Simulation summary

At the DFT (r2SCAN) level, La5Ni2Au5 [C2/m] shows an E_above_hull of 43 meV/atom, an E_coh per atom of 4.56 eV/atom, a DOS at the Fermi level of 0.64 per eV per atom, a Sommerfeld constant without mass enhancement of 18.2 mJ/(mol K²), a crystal density of 10.08 g/cm³ and a formation enthalpy with spin-orbit coupling of -0.743 eV/atom.
According to DFT (r2SCAN), AgZn5Al4 [C2/m] has an E_above_hull of 46 meV/atom, an E_coh per atom of 2.43 eV/atom, a DOS at the Fermi level of 0.29 per eV per atom, a Sommerfeld constant without mass enhancement of 6.7 mJ/(mol K²) and a crystal density of 5.85 g/cm³.
According to PBEsol+DMFT, Ba2Cu3S5 [Cmmm] has a Sommerfeld coefficient of 10.24 mJ/(mol K²).
According to DFT (r2SCAN), Ca2Ir3PdAs4 [P-4m2] has an E_above_hull of 82 meV/atom, an E_coh per atom of 4.80 eV/atom, a DOS at the Fermi level of 0.38 per eV per atom, a Sommerfeld constant without mass enhancement of 8.9 mJ/(mol K²), a crystal density of 9.61 g/cm³ and a formation enthalpy with spin-orbit coupling of -0.680 eV/atom.
According to PBEsol+DMFT, a two-dimensional (2D) nanosheet of ZrTiSe2Te2 [P2/m] (1 monolayer) has a Sommerfeld coefficient of 3.678 mJ/(mol K²).
At the DFT (r2SCAN) level, YPtCuGa2 [P4/nmm] shows an E_above_hull of 38 meV/atom, an E_coh per atom of 4.65 eV/atom, a DOS at the Fermi level of 0.56 per eV per atom, a Sommerfeld constant without mass enhancement of 6.60 mJ/(mol K²), a crystal density of 9.11 g/cm³ and a formation enthalpy with spin-orbit coupling of -0.769 eV/atom.
According to DFT (r2SCAN), CaMg4Si3 [P4/mmm] has an E_above_hull of 23 meV/atom, an E_coh per atom of 3.15 eV/atom, a DOS at the Fermi level of 0.18 per eV per atom, a Sommerfeld constant without mass enhancement of 3.36 mJ/(mol K²) and a crystal density of 2.16 g/cm³.
At the r2SCAN+U level, MnScIrO6 [P-31c] shows a Cv(50 K) of 16.2 J/(mol K), a Cv(100 K) of 56.7 J/(mol K), a Cv(200 K) of 130.5 J/(mol K), a Cv(298 K) of 170.1 J/(mol K), a Cv(600 K) of 208.8 J/(mol K) and a Cv(1000 K) of 218.7 J/(mol K).
At the r2SCAN+rVV10 level, amorphous 63SiO2–37BaO (mol%) (remark: a learned potential made the glass) shows a phonon entropy at 300 K of 2.37 k_B per atom and a zero-point vibrational energy of 85.5 meV/atom.
According to r2SCAN+rVV10, a-B78H22 (density 1.967 g/cm³) (remark: a learned potential made the glass; the alloy has partly unmixed) has a phonon entropy at 300 K of 0.744 k_B per atom and a zero-point vibrational energy of 154 meV/atom.
Measurements on Mg2GeO4 (Fd-3m) find a highest zone-centre phonon of 777 cm⁻¹ (powder, Raman). According to harmonic phonons in HSE06 (as a correction to r2SCAN's), Mg2GeO4 [Fd-3m] has a lattice vibrational entropy at 298 K from HSE06 harmonic phonons of 96.6 J/(mol K), an isochoric phonon heat capacity at 298 K (harmonic, HSE06 hybrid functional) of 123.2 J/(mol K), an ω_upper/ω_lower of the lowest phonon gap (HSE06, 1 if none) of 1.19, a highest zone-centre mode wavenumber from HSE06 neglecting LO/TO splitting of 783 cm⁻¹, a HSE06 most negative phonon frequency (0 if no imaginary modes) of 0 cm⁻¹ and a lowest HSE06 optical phonon frequency at Γ (negative if imaginary) of 211 cm⁻¹.
Measurements on Yb5Co4Ge10 (P4/mbm) find a density of 9.1812 g/cm³ (single crystal, 293 K, X-ray density, single-crystal X-ray diffraction). At the DFT (r2SCAN) level, Yb5Co4Ge10 [P4/mbm] shows an E_above_hull of 13 meV/atom, an E_coh per atom of 4.09 eV/atom, a DOS at the Fermi level of 1.08 per eV per atom, a Sommerfeld constant without mass enhancement of 48.4 mJ/(mol K²), a crystal density of 9.12 g/cm³ and a formation enthalpy with spin-orbit coupling of -0.536 eV/atom.
According to DFT (r2SCAN), Pt12AuIn3 [P4/mmm] has an E_above_hull of 23 meV/atom, an E_coh per atom of 5.23 eV/atom, a DOS at the Fermi level of 0.98 per eV per atom, a Sommerfeld constant without mass enhancement of 37.1 mJ/(mol K²), a crystal density of 18.6 g/cm³ and a formation enthalpy with spin-orbit coupling of -0.279 eV/atom.
At the DFT (r2SCAN) level, Ca4MgTa3N8 [R-3m] shows an E_above_hull of 29 meV/atom, an E_coh per atom of 5.94 eV/atom, a DOS at the Fermi level of 0.13 per eV per atom, a Sommerfeld constant without mass enhancement of 5.0 mJ/(mol K²), a crystal density of 7.20 g/cm³ and a formation enthalpy with spin-orbit coupling of -1.419 eV/atom.
At the PBEsol+DMFT level, TaV2C2 [R-3m] shows a Sommerfeld coefficient of 7.565 mJ/(mol K²).
At the PBEsol+DMFT level, RuFeP2 [P21/m] shows a Sommerfeld coefficient of 8.448 mJ/(mol K²).
At the PET-OMAD-S (machine-learned potential) level, Au2Sn [I4/mmm] shows a lowest q = 0 optical phonon frequency ν_opt (minus sign if imaginary) of 75.78 cm⁻¹, a direction-averaged CLTE at 300 K of 22.37 10⁻⁶/K, a basal-plane linear expansion coefficient α⊥ at 300 K of 33.23 10⁻⁶/K, an αc at 300 K of 0.653 10⁻⁶/K, a mode-averaged Grüneisen parameter at T = 300 K of 3.209 and a CP(T = 300 K) of 78.54 J/(mol K).
At the r2SCAN, harmonic level, PrNi2B2C [I4/mmm] (element: Ni) shows a band-edge frequency ratio f_upper/f_lower of the first phononic bandgap calculated with r2SCAN (1 if no gap exists) of 1.25, a phonon zero-point energy computed with the r2SCAN functional of 68.3 meV/atom, a r2SCAN vibrational entropy at 298 K of 124.2 J/(mol K), a r2SCAN Ni-projected mean phonon frequency ⟨ω⟩ of 197 cm⁻¹, a mean force constant of Ni (r2SCAN) of 148 N/m and an RMS displacement of Ni along one axis at 0 K (r2SCAN) of 0.0404 Å.
At the DFT (r2SCAN) level, Ag4Zn3In [Immm] shows an E_above_hull of 65 meV/atom, an E_coh per atom of 2.28 eV/atom, a DOS at the Fermi level of 0.21 per eV per atom, a Sommerfeld constant without mass enhancement of 4.00 mJ/(mol K²) and a crystal density of 9.16 g/cm³.
According to DFT (r2SCAN), Fe76B14Zr10 amorphous alloy (remark: a learned potential made the glass) has a phonon entropy at 300 K of 3.27 k_B per atom and a zero-point vibrational energy of 43.5 meV/atom.
At the DFT (r2SCAN) level, Ce3Pu2TaN6 [C2/m] shows an E_above_hull of 27 meV/atom, an E_coh per atom of 6.19 eV/atom, a DOS at the Fermi level of 0.67 per eV per atom, a Sommerfeld constant without mass enhancement of 19.0 mJ/(mol K²), a crystal density of 11.19 g/cm³ and a formation enthalpy with spin-orbit coupling of -1.611 eV/atom.
At the r2SCAN+rVV10 level, CaEuAu2Sb2 [P3m1] shows an E_above_hull of 1 meV/atom, an E_coh per atom of 3.92 eV/atom, a DOS at the Fermi level of 0.07 per eV per atom, a Sommerfeld constant without mass enhancement of 1.02 mJ/(mol K²), a crystal density of 9.06 g/cm³ and a formation enthalpy with spin-orbit coupling of -0.953 eV/atom.
According to PBEsol+DMFT, ScCo2Mg [Cmcm] has a Sommerfeld coefficient of 7.860 mJ/(mol K²).
Measurements on PtTe (R-3m) find a standard entropy of 81.22 J/(mol K) (298.15 K, third-law entropy from heat capacity). At the r2SCAN+rVV10 level, PtTe [R-3m] shows a vibrational entropy S_vib at T = 50 K of 14.0 J/(mol K), a vibrational entropy S_vib at T = 100 K of 35.2 J/(mol K), a vibrational entropy S_vib at T = 200 K of 65.0 J/(mol K), a vibrational entropy S_vib at T = 298 K of 83.8 J/(mol K), a vibrational entropy S_vib at T = 600 K of 118.2 J/(mol K) and a vibrational entropy S_vib at T = 1000 K of 143.4 J/(mol K).